Formula, Space group, Method, Remark, Result, experimental value
Fe3GaO6, R32, r2SCAN+U, -, largest atomic moment 3.95 μB; magnetisation 0.00 T; lead of parallel spins over the best other order -240 meV per magnetic atom, -
NiPtF6 (nickel platinum fluoride), R-3, DFT-r2SCAN, the magnetic order is undecided, largest atomic moment 1.70 μB; magnetisation 0.25 T; lead of parallel spins over the best other order 5 meV per magnetic atom, "saturation moment per atom 0.136 μB (LiSbF6 type, 4.2 K, magnetization vs 1/H)"
intermetallic Ce2Fe3Ni, R-3m, r2SCAN+rVV10, -, largest atomic moment 2.49 μB; magnetisation 0.00 T; size of the spin polarisation at Fermi level 0.00 %, -
Sc2Fe2Ba3P2O5, I4/mmm, DFT-r2SCAN, -, largest atomic moment 2.81 μB; magnetisation 0.00 T; lead of parallel spins over the best other order -413 meV per magnetic atom, -
intermetallic CoBi3, P-3m1, r2SCAN+rVV10, the magnetic order is undecided, largest atomic moment 2.14 μB; magnetisation 0.19 T; size of the spin polarisation at Fermi level 23 %; lead of parallel spins over the best other order 0.0 meV per magnetic atom, -
W4Si3O16, P-4, r2SCAN+U, the magnetic order is undecided, largest atomic moment 0.44 μB; magnetisation 0.09 T; lead of parallel spins over the best other order 0.0 meV per magnetic atom, -
BaCoS2O8, R-3, DFT-HSE06, the magnetic order is undecided, largest atomic moment 2.68 μB; magnetisation 0.23 T; lead of parallel spins over the best other order 0.0 meV per magnetic atom, -
intermetallic DyMnOs, Imma, DFT-r2SCAN, 4f moments left out, largest atomic moment 3.51 μB; magnetisation 0.00 T; size of the spin polarisation at Fermi level 0.00 %; lead of parallel spins over the best other order -81 meV per magnetic atom, -
Mn2Co3Ge (manganese cobalt germanide), R-3m, DFT-r2SCAN, -, largest atomic moment 3.85 μB; size of the spin polarisation at Fermi level 52 %; lead of parallel spins over the best other order 5 meV per magnetic atom, -
intermetallic MgCo3Zn2, P6/mmm, DFT-r2SCAN, the magnetic order is undecided, largest atomic moment 2.00 μB; magnetisation 0.74 T; size of the spin polarisation at Fermi level 46 %; lead of parallel spins over the best other order 3 meV per magnetic atom, -
CoSnF7 (cobalt tin fluoride), C2221, r2SCAN+U+rVV10, -, largest atomic moment 3.10 μB; magnetisation 0.00 T; lead of parallel spins over the best other order -81 meV per magnetic atom, -
Co2ZrAl, Fm-3m, DFT-r2SCAN, -, largest atomic moment 1.26 μB; magnetisation 0.00 T; size of the spin polarisation at Fermi level 0.00 %; lead of parallel spins over the best other order -52 meV per magnetic atom, saturation moment per atom 0.1975 μB
Cu3IrO5, P21/c, DFT-r2SCAN, -, largest atomic moment 0.57 μB; magnetisation 0.00 T; lead of parallel spins over the best other order -42 meV per magnetic atom, -
intermetallic FePd15Cu4, P4/mmm, DFT-r2SCAN, -, largest atomic moment 3.57 μB; magnetisation 0.00 T; size of the spin polarisation at Fermi level 0.00 %; lead of parallel spins over the best other order -6 meV per magnetic atom, -
LiSr3RuO6 (lithium strontium ruthenium oxide), R-3c, DFT-r2SCAN, -, largest atomic moment 1.57 μB; magnetisation 0.00 T; lead of parallel spins over the best other order -28 meV per magnetic atom, -